Calculated properties

r²SCAN predicts that BaTiSi3O9 in P63 has a theoretical smallest valence-to-conduction band separation at the same k-point of 3.87 eV. r2SCANh gives Li$_{2}$FeIO$_{6}$ in R$\bar{3}$ a theoretical smallest valence-to-conduction band separation at the same k-point of 3.12 eV and a D$_{calc}$ of 4.93 g/cm3. r2SCAN+U gives K$_{4}$Fe$_{3}$F$_{12}$ in R$\bar{3}$m a theoretical smallest valence-to-conduction band separation at the same k-point of 3.46 eV. HSE predicts that Hg$_{3}$In$_{2}$Se$_{6}$ in C2 has a theoretical smallest valence-to-conduction band separation at the same k-point of 0.88 eV. r2SCAN+U predicts that Li$_{2}$Ni$_{3}$Al$_{2}$O$_{8}$ in P1 has a theoretical smallest valence-to-conduction band separation at the same k-point of 0.98 eV. HSE predicts that RbAlW$_{2}$O$_{8}$ in P$\bar{1}$ has a theoretical smallest valence-to-conduction band separation at the same k-point of 5.67 eV. HSE predicts that LiTl2RhCl6 in P-3m1 has a theoretical smallest valence-to-conduction band separation at the same k-point of 3.15 eV. HSE gives Pb$_{2}$HfO$_{4}$ in I4/mmm a theoretical smallest valence-to-conduction band separation at the same k-point of 2.82 eV, a D$_{calc}$ of 10.05 g/cm3 and an energy above the lowest-energy combination of other phases of 157 meV per atom. HSE predicts that LaZnGeI in P$\bar{3}$m1 has a theoretical smallest valence-to-conduction band separation at the same k-point of 1.33 eV. HSE gives LuBi(BO3)2 in R-3 a theoretical smallest valence-to-conduction band separation at the same k-point of 5.38 eV. HSE gives wurtzite ZnTe in P6$_{3}$mc a theoretical smallest valence-to-conduction band separation at the same k-point of 2.33 eV. When ZnTe (P63mc) is measured, the band gap is 2.3 eV (nanostructure, micro-photoluminescence of single nanowires at room temperature). HSE06+D3 gives Y$_{2}$BiO$_{4}$Cl in P4/mmm a theoretical smallest valence-to-conduction band separation at the same k-point of 3.48 eV and a D$_{calc}$ of 5.95 g/cm3.